crystal & symmetry & system & theory & remark & result & experiment \\
\hline
In4AuBa2Ge3 & P-4m2 & Hg replacing In (HgIn) (site 3 of 3), 25% Hg substitution & r2SCAN & - & cell length c 11.01 Å; average nearest-neighbor distance at the 5-coordinate dopant site 2.803 Å; relative change in mean atomic volume -0.641 % & - \\
CdMgS2 & C2/m & - & PBEsol & doubtful & cell length c 7.488 Å & - \\
Zn7CaO8 & P3m1 & (10-10) biaxial strain, ε = +1.5% & r2SCAN & - & cell length c 5.329 Å; crystal density 5.183 g/cm³; mean nearest-neighbour (NN) spacing 1.985 Å; shortest Zn–neighbor distance in the first coordination shell 1.947 Å; distance from Zn to its farthest first-shell neighbor 2.017 Å; out-of-plane strain ε_⊥ for the (10-10) orientation -1.814 % & - \\
AlB2-type lutetium diboride & P6/mmm & - & r2SCAN & - & cell length c 3.699 Å & a = 3.239, c = 3.694 Å (hexagonal AlB2 type, powder XRD) \\
In5MnLa & P4/mmm & (100) biaxial strain, ε = +0.5% & PBEsol & - & cell length c 7.640 Å; crystal density 7.653 g/cm³; mean nearest-neighbour (NN) spacing 2.916 Å; shortest Mn–neighbor distance in the first coordination shell 2.757 Å; distance from Mn to its farthest first-shell neighbor 2.771 Å; out-of-plane strain ε_⊥ for the (100) orientation -0.313 % & - \\
CdLi2GeSe2Te2 & Fmm2 & - & HSE06 & doubtful: two programs disagree under PBEsol & cell length c 12.10 Å & - \\
chalcopyrite zinc germanium diarsenide & I-42d & +0.8% [100] uniaxial strain & HSE06 & - & cell length c 11.18 Å; crystal density 5.244 g/cm³; mean nearest-neighbour (NN) spacing 2.448 Å; shortest As–neighbor distance in the first coordination shell 2.440 Å; distance from As to its farthest first-shell neighbor 2.470 Å; average transverse strain -0.244 % & unstrained ZnGeAs2 (I-42d): a = 5.67, c = 11.15 Å; unstrained ZnGeAs2 (chalcopyrite, I-42d): density 5.32 g/cm³ \\
Al3Ga3In2As8 & P3m1 & (10-10) biaxial strain, ε = -1.6% & HSE06 & - & cell length c 26.46 Å; crystal density 4.908 g/cm³; mean nearest-neighbour (NN) spacing 2.456 Å; shortest Al–neighbor distance in the first coordination shell 2.444 Å; distance from Al to its farthest first-shell neighbor 2.480 Å & - \\
PbS2 (lead disulfide) & I4/mcm & +2.4% [100] uniaxial strain & HSE06 & - & cell length c 7.551 Å; crystal density 6.295 g/cm³; mean nearest-neighbour (NN) spacing 2.403 Å; shortest S–neighbor distance in the first coordination shell 2.073 Å; distance from S to its farthest first-shell neighbor 2.073 Å; average transverse strain -0.892 % & - \\
α-Ta2C & P-3m1 & -3% biaxial strain in the (10-10) plane & r2SCAN & - & cell length c 4.797 Å; crystal density 15.54 g/cm³; mean nearest-neighbour (NN) spacing 2.154 Å; shortest C–neighbor distance in the first coordination shell 2.154 Å; distance from C to its farthest first-shell neighbor 2.206 Å; out-of-plane strain ε_⊥ for the (10-10) orientation 2.245 % & unstrained Ta2C (P-3m1): density 15.1 g/cm³ (298 K); unstrained Ta2C (hcp, P-3m1): a = 3.105, c = 4.944 Å \\
PdCo7 & P-6m2 & (10-10) biaxial strain, ε = +1% & PBEsol & - & cell length c 4.077 Å; crystal density 9.632 g/cm³; mean nearest-neighbour (NN) spacing 2.466 Å; shortest Co–neighbor distance in the first coordination shell 2.422 Å; distance from Co to its farthest first-shell neighbor 2.640 Å; out-of-plane strain ε_⊥ for the (10-10) orientation -0.788 % & - \\